Calculated properties

We ran vdW-DF3-opt2 on ordered InP0.75As0.25 (space group P3m1, trigonal) (+2.4% uniaxial strain along [0001]) and found that its V/N is 27 Å³ per atom.
When La3SiBr3 (I4132) is measured, the volume is 32.08 Å³/atom (diffraction). When La3SiBr3 (space group I4_132, cubic) is calculated with r2SCAN+rVV10, the V/N is 32 Å³ per atom.
We ran OFR2 on Cu3TaSe3Te (space group R3m, rhombohedral) and found that its V/N is 23 Å³ per atom.
When carbon diselenide (CSe2) (space group P4_2/mnm, tetragonal) is calculated with r2SCAN+D3(BJ), the V/N is 31 Å³ per atom.
When Tl2Pb2NpO6 (space group C2/m, monoclinic) is calculated with r2SCAN, the V/N is 20 Å³ per atom.
We ran r2SCAN+rVV10 on SrYS2 (space group P4/nmm, tetragonal) and found that its V/N is 24 Å³ per atom.
When Bi2PoSe2 (space group R-3m, rhombohedral) is calculated with HSE06+D3, the V/N is 30 Å³ per atom.
We ran r2SCAN+rVV10 on CmSI (space group P21/c) and found that its V/N is 29 Å³ per atom.